First-principles data

VSb4 (space group C2/c, No. 15) by LDA => near-Fermi-level density of states (DOS, window half-width ≈ 0.2 eV) 0.636 states/eV per atom, largest local spin magnetic moment μ_spin 0.000 μ_B
Ir2Ru4WTa (space group C2/m, No. 12) by PET-MAD-S 1.6 (machine-learned potential) => wavenumber of the lowest-lying optical phonon at the Brillouin zone centre (negative if imaginary) 54.37 cm^-1
VMgRb2F6 (space group Fm-3m, No. 225) by HSE => calculated direct gap Eg^dir 4.48 eV
Hf4VC3S2 (space group P-3m1), j: 0.45, double counting: fixed, bands: r2scan, kelvin: 600 by r2SCAN+DMFT at 600 K with J = 0.45 eV and a fixed double counting => magnetic-ion character at the poorer band edge in DMFT, set to 0 if gapless or if a wide band determines the gap 0.00 %
YSbS3 (space group P21/m), Y vacancy, in the growth that favours it most by r2SCAN+rVV10 with HSE06 band edges (remark: further charges may be stable) => energy of defect formation with the Fermi level at the gap centre 0.87 eV
MgAu2F8 (space group P21/c), O on F's site, site 4e at 0.07 0.1 0.19, in the growth that favours it most by r2SCAN with HSE06 band edges => formation energy at the VBM for charge state +1 2.09 eV, formation energy at the VBM for charge state 0 2.15 eV, formation energy at the VBM for charge state -1 5.72 eV
Bi2Sr6O11 (space group P1, No. 1) by r²SCAN => frequency of the strongest IR mode 281 cm^-1, infrared intensity IIR of the strongest IR-active phonon 1595 km/mol, summed IR intensity ΣI_IR 11129 km/mol, max. polar LO freq. 641 cm^-1
CsAmTe2 (space group R-3m) by r2SCAN+rVV10 => imaginary part of the dielectric constant due to interband transitions at 0.5 eV 4.0, imaginary part of the dielectric constant due to interband transitions at 0.75 eV 1.9, imaginary part of the dielectric constant due to interband transitions at 1 eV 1.1, imaginary part of the dielectric constant due to interband transitions at 1.25 eV 1.6, imaginary part of the dielectric constant due to interband transitions at 1.5 eV 1.5, imaginary part of the dielectric constant due to interband transitions at 2 eV 3.3
CuTi2Sb3 (space group P-4m2, No. 115), face: (1 1 0) by GGA-PBEsol => minimum surface energy among terminations of the (110) plane 0.92 J/m2, work function of the most stable (110) termination 4.58 eV
Zr5Ag (space group P4/mmm) by r²SCAN => formation enthalpy -0.02 eV per atom
kyanite-type Al2GeO5 (space group P-1, No. 2), Ga_Ge center, site 2i at 0.21 0.7 0.07 by r2SCAN with HSE06 band edges (remark: further charges may be stable) => emission FWHM at 300 K for electron capture in charge state 0 0.77 eV
Cu8Li2B19C22N19I10 (space group P1, No. 1) by r2SCAN+rVV10 => formation enthalpy -0.73 eV per atom
CoCrB3 (space group Cmcm, No. 63) by r²SCAN => magnetic moment per atom 0.00 μB per atom
Mg2CaNAs (space group P4/mmm, No. 123), on the lattice of CaMg2NSb by N12-SX => calculated smallest valence-to-conduction band gap at the same k-point 0.541 eV
Sn2HfO6 (space group Pnnm, No. 58) by GGA-PBEsol => crystal density 7.68 g cm⁻³, energy above the convex hull of competing phases 21 meV atom⁻¹
Pt3Rb2S4 (space group Fmmm, No. 69), at 600 K by r2SCAN+rVV10 => cubic anharmonicity of the forces at classical thermal amplitudes as a percentage of the harmonic term 29, percentage of the inverse lifetime of heat-carrying phonons due to four-phonon collisions 26, Wigner coherence term as a percentage of total κL 12
Hf2Pu2O5S2 (space group I4/mmm, No. 139) by r²SCAN => formation enthalpy -3.27 eV per atom
TiCd2O4 (space group Fd-3m, No. 227) by a hybrid's calculation of manganese's light (HSE06 ΔSCF on r2SCAN+U's structure, scaled to measurement) => Mn²⁺ photoluminescence (PL) energy 1.78 eV
GaZnEu2 (space group Fm-3m, No. 225) by r²SCAN => n(Ga 4s) per atom summed over filled states 1.2, gallium 4s band centre (filled states only, Fermi level at zero) -5.93 eV, n(Ga 4p) per atom summed over filled states 2.2, gallium 4p band centre (filled states only, Fermi level at zero) -1.33 eV
beta-Al2Ca3N4 by HSE => calculated band-gap energy 3.75 eV
Mo2WS5Te (space group P3m1, No. 156), +1% biaxial strain in the (0001) plane, other dimensions held by r2SCAN+D3(BJ) => energy difference ΔE with respect to the unstrained lattice 3.079 meV atom⁻¹, average in-plane stress (tensile positive) 2.545 GPa
Ti3TaAl2 (space group P-3m1) by r²SCAN => atomic volume 16.5 Å3/atom
SrPt5P2 (space group Immm) by r²SCAN => imaginary part of the dielectric constant due to interband transitions at 3 eV 9.7, imaginary part of the dielectric constant due to interband transitions at 5 eV 7.2
TiTlCsCl6 (space group P312, No. 149) by r2SCAN+rVV10 => n(Cl 3p) per atom summed over filled states 5.4, chlorine 3p band centre (filled states only, valence band top at zero) -1.83 eV
WSc2Ba3O9 (space group P-3m1, No. 164), at 600 K by r²SCAN => lattice thermal conductivity (κl) along [100] 2.8 W/m-K, lattice thermal conductivity along the b axis 2.8 W/m-K, LTC along the c-axis 2.9 W/m-K
Mo3S4Te2 (space group P3m1, No. 156) by PET-OMat-S+D3(BJ) (machine-learned potential) => atomic volume 20.0 Å3/atom
InGaAl2O6 (space group C2/c) by r2SCAN + spin-orbit coupling => valence-band spin splitting 0.00 meV, valence-band linear Rashba/Dresselhaus spin-splitting coefficient 0.00 eV Å, conduction band spin-splitting energy 0.00 meV, spin-splitting parameter α of the conduction band 0.00 eV Å
Ca2IrO4 (space group Pbca) by PBEsol+U => frequency of the strongest IR mode 505 cm^-1, infrared intensity IIR of the strongest IR-active phonon 1199 km/mol, summed IR intensity ΣI_IR 6079 km/mol, max. polar LO freq. 666 cm^-1
FrRhF4 (space group C2/c) by r²SCAN => electron mass parallel to the b-axis 2.0 m_e, electron effective mass along [001] 2.0 m_e
TiFeTe (space group F-43m, No. 216), temperature: 300, bands: hse06, carriers: holes, doping: 19 by r2SCAN's bands fitted to HSE06's (with spin-orbit coupling) => SOC-included HSE06 gap of the input bands 2.01 eV
paraelectric thiourea (thiocarbamide), at 8 GPa by rVV10 (remark: doubtful) => harmonic mean of the directional hole effective masses 0.962 m_e
Ga2AuPtSr (space group P4/nmm, No. 129) by r²SCAN => formation enthalpy -0.80 eV per atom